Calculated properties

rhombohedral Ra₄ZrO₆ (space group R3̄c) by HSE06 -> calculated Eg (direct) 3.83 eV
delta-strontium metasilicate by HSE06 -> calculated Eg (direct) 6.19 eV
Pa3NpN7 (space group Cmcm) by HSE06 -> calculated Eg (direct) 2.23 eV
cubic Cr₄SiSe₈ (space group F4̄3m) by HSE06 -> calculated Eg (direct) 0.76 eV
monoclinic Cs₂K(CO₃)₂ (space group C2/m) by HSE06 -> calculated Eg (direct) 0.12 eV
scheelite-type KOsO₄ by HSE06 -> calculated Eg (direct) 1.95 eV
half-Heusler lithium zinc phosphide, r²SCAN-relaxed geometry by LAK -> calculated Eg (direct) 2.79 eV
Sc2Ge2O7 (space group I-42d) by r²SCAN -> calculated Eg (direct) 4.35 eV
cubic potassium antimonide (space group Fm3̄m) by r2SCAN+rVV10 -> calculated Eg (direct) 1.40 eV, calculated band gap in the presence of spin-orbit coupling 1.27 eV [expt.: band gap 1.4 eV (cubic, p-type), band gap 1.4 eV (cubic, p-type photocathode)]
monoclinic PbCu₂O₂ (space group C2/c) by r2SCAN+D4 -> calculated Eg (direct) 0.96 eV [expt.: band gap 1.7 eV (powder, optical measurement)]
orthorhombic LiSi₂N₃ (space group Cmc2₁) by HSE06 -> calculated Eg (direct) 6.97 eV
NaTl2TiBr6 (space group P-1) by HSE06 -> calculated Eg (direct) 2.62 eV, calculated band gap in the presence of spin-orbit coupling 2.39 eV
monoclinic Cs₂KNbBr₆ (space group C2/m) by HSE06 -> calculated Eg (direct) 1.75 eV
triclinic Bi₅AlTiSi₅O₂₁ (space group P1) by B3LYP -> calculated Eg (direct) 4.53 eV, volumetric mass density 5.88 g/cm³, energy relative to the most stable decomposition products 78 meV/atom
CsLiReBr6 (space group P-31c) by HSE06 -> calculated Eg (direct) 2.87 eV
orthorhombic Ba₄GaIr₂O₁₀ (space group Cmc2₁) by r²SCAN -> calculated Eg (direct) 0.20 eV
CaH2P2O7 (space group C2/c) by HSE06 -> calculated Eg (direct) 7.72 eV, calculated band gap in the presence of spin-orbit coupling 7.70 eV
monoclinic Rb₃Sc₂NpS₆ (space group C2/m) by HSE06 -> calculated Eg (direct) 1.79 eV
rhombohedral RbLiHg₂Cl₆ (space group R3̄) by r2SCAN+rVV10 -> calculated Eg (direct) 3.06 eV, calculated band gap in the presence of spin-orbit coupling 3.00 eV
monoclinic C₇HClKNO₄ (space group P2₁/c) by HSE06 -> calculated Eg (direct) 2.47 eV, calculated band gap in the presence of spin-orbit coupling 2.47 eV
Cu2ZnInGaSe5 (space group C2221) by HSE06 -> calculated Eg (direct) 1.27 eV, volumetric mass density 5.47 g/cm³, energy relative to the most stable decomposition products 5 meV/atom
monoclinic Ba₃Si₂As₄ (space group C2/c) by HSE06 -> calculated Eg (direct) 1.40 eV
cubic Ra₂Sn (space group Fm3̄m) by r²SCAN -> calculated Eg (direct) 0.33 eV, calculated band gap in the presence of spin-orbit coupling 0.15 eV
CoTeO4 (space group P2/m) by HSE06 -> calculated Eg (direct) 2.28 eV, calculated band gap in the presence of spin-orbit coupling 2.28 eV [expt.: CoTeO4 (dirutile-type monoclinic, P21/c): band gap 2.42 eV (optical absorption spectroscopy)]